PBEsol, harmonic run on Ni2MnO4 (Cmmm) finished: ratio of the lowest phonon gap's upper edge to its lower (1 if there is no gap) by PBEsol = 1, zero-point energy by PBEsol = 64.9 meV per atom, vibrational entropy at 298 K by PBEsol = 126.7 J/(mol K)
PBEsol, harmonic run on ThO(CO3) (Amm2) finished: ratio of the lowest phonon gap's upper edge to its lower (1 if there is no gap) by PBEsol = 1.09, zero-point energy by PBEsol = 93.6 meV per atom, vibrational entropy at 298 K by PBEsol = 111.6 J/(mol K), harmonic heat capacity at 298 K by PBEsol = 99.6 J/(mol K)
PBEsol, harmonic run on rhombohedral Al2Cs3F9 (R3m, rhombohedral) finished: ratio of the lowest phonon gap's upper edge to its lower (1 if there is no gap) by PBEsol = 1.18, zero-point energy by PBEsol = 48.4 meV per atom, vibrational entropy at 298 K by PBEsol = 431 J/(mol K), harmonic heat capacity at 298 K by PBEsol = 294 J/(mol K)
a learned potential, harmonic, at constant volume, on a structure that the potential relaxed and DFT didn't run on orthorhombic CNSeI (Pnma, orthorhombic) finished: harmonic heat capacity at 298 K by a learned potential = 82.8 J/(mol K)
PET-OMat, quasi-harmonic to first order, at constant pressure, on a structure that the potential relaxed and DFT didn't run on hexagonal Cu2Dy2As (P6_3/mmc, hexagonal) finished: heat capacity at constant pressure at 300 K by a learned potential = 121.0 J/(mol K)
GGA-PBEsol run on rock-salt PbTe (Fm-3m) finished: mean linear thermal expansion coefficient at 300 K = 18.35 10⁻⁶/K, mean Grüneisen parameter at 300 K = 2.017, heat capacity at constant pressure at 300 K = 51.00 J/(mol K), entropy at 298.15 K = 108.40 J/(mol K) [expt.: linear thermal expansion coefficient 19.8 10⁻⁶/K (cubic, 300 K), Grüneisen parameter 2.03 (rocksalt, X-ray diffraction), heat capacity 12.08 cal/(mol K) (298 K), standard entropy 110 J/(mol K) (298.15 K, evaluated compilation)]
GGA-PBEsol run on B2 AlIr finished: mean linear thermal expansion coefficient at 300 K = 7.735 10⁻⁶/K, mean Grüneisen parameter at 300 K = 2.063, heat capacity at constant pressure at 300 K = 45.50 J/(mol K), entropy at 298.15 K = 54.82 J/(mol K)
PBEsol, harmonic run on orthorhombic PdK2As2 (Cmcm, orthorhombic) finished: ratio of the lowest phonon gap's upper edge to its lower (1 if there is no gap) by PBEsol = 1.14, zero-point energy by PBEsol = 22.5 meV per atom, vibrational entropy at 298 K by PBEsol = 212.5 J/(mol K)
GGA-PBEsol run on CuAu-ordered GaP0.5As0.5 finished: entropy at 298.15 K = 59.32 J/(mol K)
GGA-PBEsol run on rutile SnO2 (P4_2/mnm, tetragonal) finished: mean linear thermal expansion coefficient at 300 K = 3.727 10⁻⁶/K, mean Grüneisen parameter at 300 K = 0.815, heat capacity at constant pressure at 300 K = 56.64 J/(mol K), entropy at 298.15 K = 55.20 J/(mol K) [expt.: linear thermal expansion coefficient 4 10⁻⁶/K (298 to 623 K), Grüneisen parameter 0.892 (rutile, 298 K, thermodynamic, from measured expansion, bulk modulus and heat capacity), heat capacity 52.6 J/(mol K) (tetragonal, 298 K), standard entropy 49 J/(mol K) (tetragonal, 298.15 K)]
r2SCAN, harmonic, at constant volume run on orthorhombic Pd2Ca2Li (Immm, orthorhombic), element: Li finished: harmonic heat capacity at 298 K by r2SCAN = 117.0 J/(mol K)
GGA-PBEsol run on Li2O (Fm-3m) finished: lowest optical phonon at the zone centre (negative if imaginary) = 450.5 cm⁻¹, mean linear thermal expansion coefficient at 300 K = 19.27 10⁻⁶/K, mean Grüneisen parameter at 300 K = 1.362, heat capacity at constant pressure at 300 K = 53.40 J/(mol K), entropy at 298.15 K = 36.42 J/(mol K) [expt.: linear thermal expansion coefficient 33.6 10⁻⁶/K (300 to 1280 K, mean linear coefficient), heat capacity 54.1 J/(mol K) (298 K), standard entropy 37.6 J/(mol K) (298 K)]